Computed values

Within r2SCAN, SrLaYHfO6 in P21 is found to have a bulk modulus of 154 GPa. Within PBEsol, monoclinic Hg$_2$MgSTe$_2$ in #8 is found to have a bulk modulus of 44 GPa. tetragonal ReGaO$_5$ in #82 was studied in r2SCAN, where its bulk modulus equals 30 GPa. KCo4Sb12 in Im-3 was studied in PBEsol, where its bulk modulus equals 93 GPa. Within r2SCAN, monoclinic Cr$_2$MnK$_2$S$_6$ in #12 is found to have a bulk modulus of 49 GPa. Within r2SCAN+U, yttrium iron garnet (Fe$_5$Y$_3$O$_{12}$) is found to have a bulk modulus of 165 GPa. Experimentally, it has a bulk modulus of 163.1 GPa (garnet, single crystal, 298 K, from single-crystal stiffnesses). Within r2SCAN+U, scheelite-type MoBaO$_4$ is found to have a bulk modulus of 63 GPa. Measurements on it find a bulk modulus of 56 GPa (scheelite, high-pressure synchrotron powder X-ray diffraction). hexagonal Sr$_2$Li$_3$C$_6$O$_6$N$_6$F in #176 was studied in r2SCAN, where its bulk modulus equals 71 GPa. Within rigid-ion Morse (force field), TiSn2O6 in P-31m is found to have a bulk modulus of 206 GPa. Within PBEsol, tetragonal Ir$_3$Fe in #139 is found to have a bulk modulus of 297 GPa. hexagonal CrAgSe$_2$ in #194 was studied in r2SCAN, where its bulk modulus equals 63 GPa. Experiment gives CrAgSe2 (R3m) a bulk modulus of 57.8 GPa (roughly, at room temperature, from ultrasonic speeds of sound). tetragonal MgBaGe in #129 was studied in r2SCAN, where its bulk modulus equals 35 GPa. hexagonal Zn$_3$Pd$_2$Ca in #191 was studied in r2SCAN, where its bulk modulus equals 97 GPa. B in C2 (no spin) was studied in r2SCAN, where its bulk modulus equals 205 GPa. Experimentally, B (phase not stated) has a bulk modulus of 178 GPa (measurement temperature between 1 and 300 K). triclinic Mo$_2$V$_2$O$_{11}$ in #1 was studied in r2SCAN+U, where its bulk modulus equals 94 GPa. Within PET-MAD-S 1.6 (machine-learned potential), cubic ZnPd$_7$ in #225 is found to have a bulk modulus of 169 GPa.